LaAs (Fm-3m, 8 atoms per cell, diffraction) | experimental | cell volume V 232.7 Å³
Nd (dhcp, P63/mmc, 4 atoms per cell, 298 K) | experimental | cell volume V 136.8 Å³